First-principles data

MnFe2Si (Fm-3m)
functional: DFT-LDA
total magnetic moment per atom: 0.75 Bohr magnetons per atom
experimental value: saturation moment per atom 0.65 μB (magnetization)

SrRu2O4 (P4/mmm)
functional: r²SCAN
highest magnetic moment on any atom: 1.01 μ_B
Js: 0.00 T
abs((N_↑ − N_↓)/(N_↑ + N_↓)) at EF: 0.00 %
energy of the lowest non-ferromagnetic order relative to the ferromagnetic state: -53 meV per magnetic atom

Fe13Ir3 (Amm2)
functional: r²SCAN
NN Fe–Fe separation: 2.46 Å
minimum Fe–Ir interatomic distance: 2.50 Å

AsKO3 (Immm)
functional: MACE-MPA-0 (machine-learned potential)
lowest Γ-point phonon frequency excluding acoustic modes (imaginary reported as negative): -93.24 cm^-1

Ba3Mo2O18P4(010) surface (P-1), outermost layer O, subsurface O and Ba2O2, from the bulk band edges
functional: HSE
surface electron affinity (EA): 2.82 eV

Al3Au2Y2 (C2/m)
functional: r²SCAN
remark: metallic, and in good metals electrons carry most of the heat
B/G: 1.80
longitudinal wave velocity: 4.80 km/s
shear wave velocity: 2.71 km/s
average elastic wave velocity vm: 3.02 km/s
Debye temperature TD: 330 K
minimum lattice thermal conductivity κ_min: 0.77 W/(m·K)

Ag2SrZn3 (P6/mmm), keeping the SrAu3Ag2 lattice
functional: r²SCAN
ρ0λ along c: 11.06 10⁻¹⁶ Ω m²

HgPbS3Sn (P3m1)
functional: HSE
remark: doubtful: it includes the strain energy of another functional's geometry
heat of formation: -0.28 eV atom⁻¹

BaCuAs2 (Cmcm)
functional: r2SCAN+rVV10
ρ: 6.48 g/cm^3
decomposition energy (negative if stable): 10 meV/atom
atomisation energy per atom: 3.89 eV atom⁻¹
DOS(EF): 0.27 per eV per atom

AsLa2Ni8 (Amm2)
functional: r²SCAN
heat of formation: -0.38 eV atom⁻¹

Ba2BiSbSr2Te (I212121)
functional: r2SCAN+rVV10
total magnetic moment per atom: 0.00 Bohr magnetons per atom

Pb7Se4Te3 (Immm), neutral H_i defect, 28-atom cell, chemical potentials of the pure elements
functional: PET-MAD-S 1.6 (machine-learned potential)
E_f: 1.33 eV

Li2ZnCl4 (Pnma)
functional: r²SCAN
static dielectric constant: 8.2

ScNb5Mo6 (Immm)
functional: r²SCAN
hyperbolic bandwidth: 0.00 eV
interband ε2 averaged over 800–2500 nm: 55

S2TeZn3 (Cc), Ni_Zn defect, crystallographic site 4a located at 0.04, 0.4, 0.03
functional: r2SCAN with HSE06 band edges
(+/0) CTL above the VBM: 0.14 eV
(+/0) CTL below the CBM: 2.43 eV
(0/-) CTL above the VBM: 1.70 eV
(0/-) CTL below the CBM: 0.88 eV

AgF6InMg (P42nm), free carriers (electrons)
functional: HSE06 + spin-orbit coupling
thermoelectric power (TEP) at 900 K with doping of 1e+18 per cubic centimetre: -554 μV K⁻¹
thermoelectric power (TEP) at 900 K with doping of 1e+19 per cubic centimetre: -357 μV K⁻¹
thermoelectric power (TEP) at 900 K with doping of 1e+20 per cubic centimetre: -172 μV K⁻¹

C3H7KN8O4 (P-1)
functional: r2SCAN+rVV10
minimum K–O interatomic distance: 2.68 Å

TlBiCdBr6 (P-31c)
functional: r2SCAN+rVV10
minimum Cd–Br interatomic distance: 2.78 Å
minimum Bi–Br interatomic distance: 2.87 Å
minimum Tl–Br interatomic distance: 3.26 Å

Fd-3m LaPt2(110) on Pnma YF3(010)
functional: r2SCAN+rVV10 with HSE06 band edges
remark: this method failed a lab check: a barrier's change between two metals on one substrate
Schottky barrier Φn: 2.98 eV
Schottky barrier Φp: 7.34 eV

CdZnGe2As4 (I-4)
functional: r2SCAN + spin-orbit coupling
remark: The undoped crystal's own electrons and holes change the coefficient by 10 μV/K or more up to 10¹⁹ per cm³ at 600 K and up to 10¹⁹ at 900 K, and the second set's often at heavier doping and lower temperature too. Those values, of which some even have their sign reversed, hang on the gap, and on giving electrons and holes the same relaxation time. r2SCAN usually makes a gap too narrow. HSE06 gives these bands a gap of 0.69 eV
intrinsic thermopower at 300 K: -344 μV K⁻¹
intrinsic thermopower at 600 K: -169 μV K⁻¹
intrinsic thermopower at 900 K: -116 μV K⁻¹

SrYAuSe3 (P21/m)
functional: r2SCAN + spin-orbit coupling
remark: The undoped crystal's own electrons and holes change the coefficient by 10 μV/K or more up to 10¹⁹ per cm³ at 600 K and up to 10¹⁹ at 900 K, and the second set's often at heavier doping and lower temperature too. Those values, of which some even have their sign reversed, hang on the gap, and on giving electrons and holes the same relaxation time. r2SCAN usually makes a gap too narrow. HSE06 gives these bands a gap of 0.91 eV
intrinsic thermopower at 300 K: -216 μV K⁻¹
intrinsic thermopower at 600 K: -137 μV K⁻¹
intrinsic thermopower at 900 K: -114 μV K⁻¹

Y4SbAsSe2 (P2/m)
functional: r2SCAN+rVV10
occupied As 4s band centre relative to EF: -11.45 eV
4p-projected electron count per As site in the occupied bands: 4.0
occupied As 4p band centre relative to EF: -3.32 eV
4p-projected electron count per Se site in the occupied bands: 4.7
occupied Se 4p band centre relative to EF: -4.96 eV

ClCs3O14Te2V4 (Pnnm)
functional: r2SCAN+U
mean atomic volume: 19.0 A^3/atom

Au2Ga3Sr3 (Cmcm)
functional: r²SCAN
interband contribution to ε2 at 3 eV: 3.8
interband contribution to ε2 at 5 eV: 4.9